Simulation summary

PET-OMat-S (machine-learned potential) run on α-Ti (P63/mmc), neutral H interstitial, 36-atom cell, from the pure elements finished: defect formation energy = -0.5 eV
GW (G0W0 from PBEsol) run on PbTiO3 (P4mm), +2.25% biaxial strain in the (001) plane, other dimensions held finished: calculated Eg = 3.6 eV
PBE run on ordered W₀.₂₅Mo₀.₇₅N (No. 164), +1.5% (0001) biaxial strain finished: calculated Eg = 0.0 eV
r2SCAN+rVV10 run on AcPt₂Pb (No. 51) finished: cell volume per atom = 24 A^3/atom
PBEsol run on TaHf₂C₃ (No. 164) finished: electrical resistivity at 300 K = 18 μΩ cm
r2SCAN+rVV10 run on SnTaO2F3 (P21/m), no spin finished: calculated Eg = 3.0 eV
r²SCAN run on boron oxide (No. 199) finished: theoretical density = 0.53 g/cm^3, energy relative to competing phases = 38 meV atom⁻¹, cohesive energy of the solid = 6.69 eV atom⁻¹; vs experiment: B2O3 (amorphous): density 1.81 g/cm³ (quenched glass); B2O3 (hexagonal, P3121): cohesive energy 6.4718 eV per atom (0 K)
PBEsol run on rock-salt scandium phosphide (No. 225) finished: electrical resistivity at 300 K = 12 μΩ cm
PBE run on Cs₂ZrTe₃ (No. 12) finished: calculated smallest valence-to-conduction band separation at the same k-point = 1.00 eV
r²SCAN run on Ba₂BiInO₆ (No. 225) finished: total magnetic moment per atom = 0.0 μB per atom
r²SCAN run on LaRuIrO6 (P312) finished: theoretical density = 7.19 g/cm^3, energy relative to competing phases = 59 meV atom⁻¹, cohesive energy of the solid = 5.59 eV atom⁻¹
r2SCAN+rVV10 run on Cs₂SeI₆ (No. 225) finished: cell volume per atom = 42 A^3/atom
r2SCAN, at 0 K, by one route run on Na₂TiMo₂O₉ (No. 158) finished: Ps = 77.3 μC cm⁻²
r²SCAN run on Rb₃ScP₂ (No. 72) finished: Fröhlich coupling constant for electrons = 1.90, electron Fröhlich polaron binding energy E_pol = 45.3 meV, Fröhlich coupling constant for holes = 2.62, binding energy of the large hole polaron = 62.5 meV, high-frequency dielectric constant ε∞ used in the polaron model = 5.01, static dielectric constant ε0 in the Fröhlich polaron model = 10.6
LDA run on antifluorite lithium sulfide, under uniaxial strain of -2% in the [111] direction finished: calculated Eg = 3.1 eV
PBEsol, from the Fermi surface run on BiNbS₂ (No. 194) finished: ⟨ωp⟩ = 4.99 eV
r²SCAN run on CuMn(OH)₂F₂ (No. 9) finished: calculated Eg = 0.5 eV
HSE06 run on Cs2PdI2Cl4 (I4/mmm) finished: total magnetic moment per atom = 0.0 μB per atom
MACE-MPA-0+D3(BJ) (machine-learned potential) run on Mg₂HgZn₃O₆ (No. 5) finished: polycrystalline transverse sound velocity = 2.379 km/s, elastic Debye temperature θD = 341.0 K
PET-OMAD-S (machine-learned potential) run on ScPt2 (Fd-3m) (remark: without LO-TO splitting) finished: highest Γ-point phonon frequency = 274 1/cm
r²SCAN run on TiMo2 (P-3m1) finished: electronic density of states near the Fermi level (within about 0.2 eV) = 0.994 states/eV per atom, average band velocity magnitude at EF = 4.072 10⁵ m/s, Voigt–Reuss–Hill shear modulus = 70.20 GPa, polycrystalline Young's modulus (Hill) = 189.3 GPa, C11 = 305.6 GPa, C12 = 163.7 GPa
r2SCAN+rVV10 run on copper(I) iodide-V finished: theoretical density = 6.06 g/cm^3, energy relative to competing phases = 27 meV atom⁻¹, cohesive energy of the solid = 2.96 eV atom⁻¹; vs experiment: CuI (F-43m): cohesive energy 2.66 eV per atom (heats of formation); CuI (marshite, F-43m): density 5.59 g/cm³
vdW-DF3-opt2 run on KTa₃S₆ (No. 189) finished: theoretical density = 5.55 g/cm^3, energy relative to competing phases = -11 meV atom⁻¹, electronic DOS g(EF) = 0.46 per eV per atom
r2SCAN+rVV10 run on LaCu₂GaSe₄ (No. 121) finished: cell volume per atom = 22 A^3/atom
r2SCAN+U run on Fe₃O₄F (No. 2) finished: total magnetic moment per atom = 0.6 μB per atom
r²SCAN run on Zr₂TiC₃ (No. 164) finished: electronic density of states near the Fermi level (within about 0.2 eV) = 0.133 states/eV per atom, directionally averaged bare plasma frequency = 3.451 eV, Drude ħω_p (c-axis component) = 3.527 eV, (ρλ)_avg over directions = 28.00 10⁻¹⁶ Ω m², ρλ figure of merit for basal-plane transport = 29.25 10⁻¹⁶ Ω m², product of resistivity and electron mean free path along the c direction = 25.80 10⁻¹⁶ Ω m²
r2SCAN+rVV10 run on TaVN (No. 129) finished: calculated Eg = 0.0 eV
r²SCAN run on HgZn (P4/mmm) finished: theoretical density = 11.35 g/cm^3, energy relative to competing phases = 157 meV atom⁻¹, cohesive energy of the solid = 0.81 eV atom⁻¹, electronic DOS g(EF) = 0.26 per eV per atom
r²SCAN run on ScAg₂Ga (No. 225) finished: formation energy per atom = -0.3 eV atom⁻¹
PBE run on Cu₂ScAlO₄ (No. 164) finished: formation energy per atom = -2.1 eV atom⁻¹
r2SCAN+rVV10 run on PtIn₆Ga₂O₈ (No. 225) finished: total magnetic moment per atom = 0.0 μB per atom
r²SCAN run on KAlF4 (P4/mbm) finished: cell volume per atom = 13 A^3/atom; vs experiment: volume 13.06 Å³/atom (diffraction)